formula	space group	case	theory	remark	result	experiment
Cd<sub>4</sub>SSe<sub>3</sub>	#25	-	r2SCAN+rVV10	-	orientationally averaged effective hole mass (harmonic average) 0.273 m_0	-
TiMn<sub>2</sub>Te<sub>6</sub>	#12	[010]–[001] shear strain: +4.5%	DFT (LDA)	-	magnetic moment per atom 0.5 μB per atom	-
rock-salt YbS	Fm-3m	-	DFT-PBEsol	without LO-TO splitting	maximum zone-center phonon frequency (no LO-TO splitting) 241 cm-1	zone-centre TO phonon 203 cm⁻¹ (77 K, IR)
PtGaSi	#129	-	DFT (r2SCAN)	-	reflectance at a wavelength of 450 nm 41 %; reflectance at a wavelength of 550 nm 46 %; reflectance at a wavelength of 633 nm 62 %; reflectance at a wavelength of 650 nm 64 %	-
TaNb4Ru5	P2/m	+1.6% uniaxial strain along [001]	DFT-PBEsol	doubtful	strain-induced change in total energy 2.767 meV atom⁻¹	-
MgPd<sub>3</sub>Ag<sub>2</sub>	#65	-	DFT (r2SCAN)	-	mean Bader effective charge Q<sub>B</sub> of Mg 1.59 e; mean Bader effective charge Q<sub>B</sub> of Pd -0.55 e; mean Bader effective charge Q<sub>B</sub> of Ag 0.03 e	-
Hf<sub>2</sub>TaNi<sub>9</sub>	#123	-	DFT (r2SCAN)	-	reflectance at a wavelength of 450 nm 61 %; reflectance at a wavelength of 550 nm 64 %; reflectance at a wavelength of 633 nm 60 %; reflectance at a wavelength of 650 nm 59 %	-
Nb<sub>2</sub>Fe<sub>3</sub>Cu	#194	-	DFT (r2SCAN)	-	n(Nb 4d) per atom summed over filled states 4.4; band center ε_4d − E<sub>F</sub> of occupied Nb states -2.31 eV; n(Fe 3d) per atom summed over filled states 6.7; band center ε_3d − E<sub>F</sub> of occupied Fe states -2.66 eV; n(Cu 3d) per atom summed over filled states 9.6; band center ε_3d − E<sub>F</sub> of occupied Cu states -3.64 eV	-
δ-Al<sub>3</sub>Ni<sub>2</sub>	-	[0001]–[11-20] shear strain: +1.5%	MACE-MPA-0 (machine-learned potential)	-	lowest zone-centre optic mode frequency (negative when imaginary) 180.3 cm-1	-
CaHf4Rh5	P4/mmm	-	DFT (r2SCAN)	-	spectral width of the indefinite-permittivity range 0.00 eV; ⟨ε<sub>2</sub>^inter⟩ (800–2500 nm) 38	-
chalcopyrite AgInS<sub>2</sub>	-	-	DFT (r2SCAN)	-	formation energy per atom -0.6 eV/atom	-
Mg<sub>5</sub>CdS<sub>6</sub>	#12	-	DFT (r2SCAN)	-	K<sub>0</sub> 80 GPa	-
MnPdTe	#216	-	DFT (r2SCAN)	-	Mn 3d partial density of states at the Fermi level per eV per Mn atom 0.013; Pd 4d partial density of states at the Fermi level per eV per Pd atom 0.013; Te 5s partial density of states at the Fermi level per eV per Te atom 0.003; Te 5p partial density of states at the Fermi level per eV per Te atom 0.029	-
Cu2AsF6	C2/c	-	r2SCAN+U+rVV10	-	mean Bader effective charge Q<sub>B</sub> of Cu 1.14 e; mean Bader effective charge Q<sub>B</sub> of As 2.06 e; mean Bader effective charge Q<sub>B</sub> of F -0.72 e	-
Ti<sub>5</sub>C<sub>4</sub>O	#166	-	DFT (r2SCAN)	-	ħω_p,a 3.5 eV; Drude plasma energy ħω_p in the c direction 4.4 eV	-
Ti<sub>3</sub>Ir<sub>2</sub>NiGa<sub>2</sub>Al	#38	-	r2SCAN+SOC	-	volume per atom 15 Å3/atom	-
Y2GeO5	P21/c	holes	HSE06 + spin-orbit coupling	-	Seebeck coefficient S at T = 900 K and doping concentration 1e+18 cm⁻³ 787 μV/K; Seebeck coefficient S at T = 900 K and doping concentration 1e+19 cm⁻³ 588 μV/K; Seebeck coefficient S at T = 900 K and doping concentration 1e+20 cm⁻³ 390 μV/K; Seebeck coefficient S at T = 900 K and doping concentration 1e+21 cm⁻³ 190 μV/K	-
Cu2ZnSiTeS3	Cm	Ni on Zn's site, in the growth that favours it most	r2SCAN with HSE06 band edges	further charges may be stable	formation energy (charge 0, Fermi level at VBM) 0.77 eV; formation energy (charge -1, Fermi level at VBM) 1.75 eV; formation energy (charge -2, Fermi level at VBM) 3.88 eV	-
Ru<sub>2</sub>RhAl<sub>3</sub>	#65	-	hybrid DFT (HSE06)	-	volume per atom 13 Å3/atom	-
Ti4Mo3Cu	Pmmm	-	DFT (r2SCAN)	-	elastic stiffness C11 254 GPa; elastic stiffness C12 125 GPa; elastic stiffness C13 134 GPa; elastic stiffness C22 218 GPa; elastic stiffness C23 140 GPa; elastic stiffness C33 248 GPa	-
high quartz (SiO<sub>2</sub>)	-	-	DFT (r2SCAN)	-	volume per atom 14 Å3/atom	volume 13.23 Å³/atom (diffraction)
Tl2MnPuCl8	P2/m	-	r2SCAN+U+rVV10	-	abs(m<sub>spin</sub>) on Mn (SOC) 4.39 Bohr magnetons; abs(m<sub>spin</sub>) on Pu (SOC) 3.71 Bohr magnetons	-
V<sub>2</sub>CuAl	#11	-	DFT (r2SCAN)	-	product of resistivity and electron mean free path along the least favourable axis 30.9 ×10⁻¹⁶ Ω m²	-
La<sub>3</sub>Co<sub>4</sub>Sn<sub>4</sub>	#12	-	DFT (r2SCAN)	-	highest spin moment in any atom-centred sphere 1.74 Bohr magnetons	-
monoclinic Sr4FeMoO8	C2/m	-	r2SCAN+U	-	E above hull 0.0 meV atom⁻¹; theoretical density 5.37 g/cm³	-
GeSe	R-3m	electrons	HSE06 + spin-orbit coupling	-	highest power factor normalised by the relaxation time at 300 K 19 ×10¹⁰ W/(m K² s); highest power factor normalised by the relaxation time at 600 K 51 ×10¹⁰ W/(m K² s); highest power factor normalised by the relaxation time at 900 K 89 ×10¹⁰ W/(m K² s)	-
Hf2Ni2Ag	P4/mbm	-	DFT (r2SCAN)	-	nearest-neighbour spacing d(Ni–Ni) 2.52 Å; minimum Hf–Ni interatomic distance 2.61 Å; minimum Ni–Ag interatomic distance 2.79 Å	-
Sc<sub>3</sub>Hf	#44	-	DFT (r2SCAN)	-	imaginary part of the interband dielectric function at 3 eV 12; imaginary part of the interband dielectric function at 5 eV 5.2	-
Sr3BiS4	I4/mmm	-	r2SCAN+rVV10	-	N(E<sub>F</sub>) 0.12 per eV per atom	-
BaCu<sub>2</sub>P<sub>2</sub>	#139	-	MACE-MPA-0 (machine-learned potential)	-	K<sub>0</sub> 58 GPa	-
K3LiCd2H8	P-3m1	-	DFT (r2SCAN)	-	CBM effective mass 0.55 m_0	-
Co<sub>15</sub>Ga<sub>16</sub>Sn	#225	-	DFT (r2SCAN)	-	volume per atom 12 Å3/atom	-